{"formula": "tetragonal SrNbNO2", "sg": "P4mm", "case": "shear strain of +4.5% between the [100] and [001] directions", "xc": "r²SCAN+D3(BJ)-ATM", "lowest zone-center optical phonon frequency (negative if imaginary) [cm⁻¹]": 137.1, "mean clamped-ion dielectric constant": 5.063, "direction-averaged n(0)": 2.250}
{"formula": "orthorhombic Sc4IrGa3", "sg": "Pmm2", "xc": "DFT (r2SCAN)", "Ga 4p electron count per atom (filled states)": 2.5, "Ga 4p-band center vs. E_F (occupied states) [eV]": -2.48}
{"formula": "rhombohedral Ba2PCl", "sg": "R-3m", "case": "electrons in the conduction band", "xc": "HSE06+SOC", "maximum power factor divided by relaxation time at room temperature [×10¹⁰ W/(m K² s)]": 11, "maximum power factor divided by relaxation time at 600 K [×10¹⁰ W/(m K² s)]": 29, "maximum power factor divided by relaxation time at 900 K [×10¹⁰ W/(m K² s)]": 53}
{"formula": "tetragonal Ti5Mn4Ag", "sg": "P4/mmm", "xc": "DFT (r2SCAN)", "Ti 3d electron count per atom (filled states)": 2.9, "Ti 3d-band center vs. E_F (occupied states) [eV]": -1.75, "Mn 3d electron count per atom (filled states)": 6.0, "Mn 3d-band center vs. E_F (occupied states) [eV]": -1.76, "Ag 4d electron count per atom (filled states)": 9.8, "Ag 4d-band center vs. E_F (occupied states) [eV]": -5.40}
{"formula": "Zr3Fe", "sg": "Immm", "xc": "DFT (r2SCAN)", "ħω_p [eV]": 3.57, "square root of the mean-square Fermi velocity [×10⁵ m/s]": 3.35, "figure of merit ρ_0λ [×10⁻¹⁶ Ω m²]": 13.8, "lowest plasma frequency ω_p [eV]": 3.03, "max. plasma freq. [eV]": 4.19, "product of resistivity and electron mean free path along the most favourable axis [×10⁻¹⁶ Ω m²]": 10.3}
{"formula": "orthorhombic BaSrLa4O8", "sg": "Pmc21", "xc": "DFT (r2SCAN)", "hull distance [meV/atom]": 24, "cohesive energy [eV atom⁻¹]": 6.45, "ρ [g/cm^3]": 6.22}
{"formula": "Rb2NaRhCl6", "sg": "P-3m1", "case": "(10-10) surface, 6.0 Å film", "xc": "hybrid DFT (HSE06)", "surface energy [J m-2]": 0.10}
{"formula": "a-Ti0.7Si0.3O2 deposited on GaN", "xc": "r²SCAN with hybrid band edges", "remark": "a learned potential made the glass; this method failed a lab check: barrier for electrons", "electron barrier height [eV]": 1.27}
{"formula": "Al0.39Si0.31Hf0.21Zr0.09O0.829N0.651 glass", "xc": "r²SCAN+rVV10", "remark": "a learned potential made the glass; this method failed its lab check; its conductivities tend to be low", "Allen–Feldman thermal conductivity κ_AF at T = 100 K [W/(m·K)]": 0.364, "Allen–Feldman thermal conductivity κ_AF at T = 150 K [W/(m·K)]": 0.554, "Allen–Feldman thermal conductivity κ_AF at T = 200 K [W/(m·K)]": 0.702, "Allen–Feldman thermal conductivity κ_AF at T = 250 K [W/(m·K)]": 0.813, "Allen–Feldman thermal conductivity κ_AF at T = 400 K [W/(m·K)]": 1.01, "Allen–Feldman thermal conductivity κ_AF at T = 500 K [W/(m·K)]": 1.07}
{"formula": "triclinic KNaAmF6", "sg": "P-1", "xc": "hybrid DFT (HSE06)", "computed smallest valence-to-conduction band separation at the same k-point [eV]": 3.23}
{"formula": "orthorhombic CaZnF4", "sg": "Cmc21", "xc": "DFT (r2SCAN)", "modulus of the zinc nuclear quadrupole coupling e²Qq/h [MHz]": 5.80, "highest NQR transition frequency for Zn [MHz]": 1.72}
{"formula": "C4H10TeS2Br4", "sg": "P1", "xc": "r²SCAN+rVV10", "mean atomic volume [Å³/atom]": 15.7, "lab value": "volume 15.81 Å³/atom (120 K, diffraction)"}
{"formula": "tetragonal Sr2Ag3ZnGe4", "sg": "P-4m2", "xc": "DFT (r2SCAN)", "Ag 4d electron count per atom (filled states)": 9.8, "Ag 4d-band center vs. E_F (occupied states) [eV]": -5.30, "Zn 3d electron count per atom (filled states)": 10, "Zn 3d-band center vs. E_F (occupied states) [eV]": -7.36, "Ge 4s electron count per atom (filled states)": 1.7, "Ge 4s-band center vs. E_F (occupied states) [eV]": -8.33}
{"formula": "rhombohedral SrBi2SnO6", "sg": "R3", "case": "under an applied pressure of 4 GPa", "xc": "PBEsol+D3", "computed band-gap energy [eV]": 2.90}
{"formula": "tetragonal Ac4NiGa3O12", "sg": "I4/mmm", "xc": "r²SCAN+U", "hull distance [meV/atom]": 19, "ρ [g/cm^3]": 9.32, "formation energy with SOC [eV atom⁻¹]": -2.884}
{"formula": "tetragonal SrRh2GeP", "sg": "I4mm", "xc": "DFT (r2SCAN)", "shear modulus [GPa]": 43.2, "E-modulus [GPa]": 109, "ν": 0.26, "ρ [g/cm^3]": 6.89, "hydrostatic bulk modulus [GPa]": 63.2, "A^U": 2.2}
{"formula": "double perovskite Gd2ZnTiO6", "xc": "DFT (r2SCAN)", "closest Ti–O contact distance [Å]": 1.95, "closest Zn–O contact distance [Å]": 2.08, "closest Gd–O contact distance [Å]": 2.27}
{"formula": "rock-salt rubidium hydride", "xc": "DFT (r2SCAN)", "ν_H": 0.210, "polycrystalline longitudinal elastic wave velocity v_l [km s⁻¹]": 2.994, "v_t (polycrystal) [km s⁻¹]": 1.813, "θ_D from elastic constants [K]": 198.8}
{"formula": "rhombohedral LuScB2O6", "sg": "R-3", "xc": "DFT (PBEsol)", "mean atomic volume [Å³/atom]": 10.5}
{"formula": "monoclinic Li2TiSnO2(AsO4)2", "sg": "P21/m", "case": "(001) slab, against: Si", "xc": "r²SCAN+rVV10", "remark": "from the mean of two faces 0.6 eV apart; about 1.2 eV more on a face of like energy", "surface semilocal IP [eV]": 7.07, "surface χ (semilocal DFT) [eV]": 3.58}
{"formula": "Al4PAsSb2", "sg": "R3m", "case": "+3.6% shear strain between [1-100] and [11-20]", "xc": "hybrid DFT (HSE06)", "lowest zone-center optical phonon frequency (negative if imaginary) [cm⁻¹]": 46.76}
{"formula": "orthorhombic magnesium indium sulfide", "sg": "Imma", "case": "single point on the r2SCAN geometry", "xc": "HSE06 with spin-orbit coupling", "computed band-gap energy [eV]": 1.98}
{"formula": "monoclinic phosphorus trioxide", "sg": "P21/m", "xc": "r²SCAN+rVV10", "computed band-gap energy [eV]": 3.90}
{"formula": "Pt2Te3", "sg": "R-3m", "xc": "DFT (r2SCAN)", "plasma energy ħω_p [eV]": 3.2, "rms Fermi velocity [×10⁶ m/s]": 0.60, "electronic density of states N(E_F) for both spin directions [per eV per atom]": 0.27, "total e–ph coupling constant": 0.26, "transport EPC parameter": 0.24, "energy below which phonons contribute 50% of the transport coupling constant λ_tr [meV]": 12}
{"formula": "triclinic Ag3TcI2F6", "sg": "P-1", "xc": "DFT (r2SCAN)", "magnetization M [Bohr magnetons per atom]": 0.17}
{"formula": "orthorhombic HfTi3N", "sg": "Pmn21", "xc": "DFT (r2SCAN)", "E_f [eV atom⁻¹]": -0.85}
{"formula": "monoclinic Ba6Bi2AsP", "sg": "P21/c", "xc": "r²SCAN+rVV10 shifted to the HSE06 gap", "computed absorption threshold measured from the band-gap energy [eV]": 0.18, "direct optical absorption onset E_onset at 10 μm⁻¹ [eV]": 2.03, "α at 589 nm (direct transitions only) [per μm]": 14, "ideal solar cell efficiency η (thickness L = 0.5 μm, direct absorption) [%]": 27.3}
{"formula": "rhombohedral In3Al2AsSb4", "sg": "R3m", "xc": "DFT-LDA", "lowest zone-center optical phonon frequency (negative if imaginary) [cm⁻¹]": 28.64}
{"formula": "Er2SiO4S", "sg": "Cmce", "xc": "DFT (r2SCAN)", "remark": "without LO-TO splitting", "maximum zone-center phonon frequency (no LO-TO splitting) [cm⁻¹]": 992}
{"formula": "rhombohedral Cs6UO6", "sg": "R-3", "xc": "hybrid DFT (HSE06)", "computed band-gap energy [eV]": 3.65}
{"formula": "Cs2KOCl", "sg": "P4/mmm", "xc": "SevenNet-l3i5 (machine-learned potential)", "lowest zone-center optical phonon frequency (negative if imaginary) [cm⁻¹]": -47.90}
{"formula": "monoclinic Cu2HgSiTe2S2", "sg": "C2", "case": "S-on-Te antisite defect, growth conditions most conducive to defect formation", "xc": "r²SCAN with HSE06 band edges", "formation energy E_f of the defect with charge 0 for a Fermi level at the top of the valence band [eV]": 0.30, "formation energy E_f of the defect with charge -1 for a Fermi level at the top of the valence band [eV]": 1.77, "formation energy E_f of the defect with charge -2 for a Fermi level at the top of the valence band [eV]": 3.32}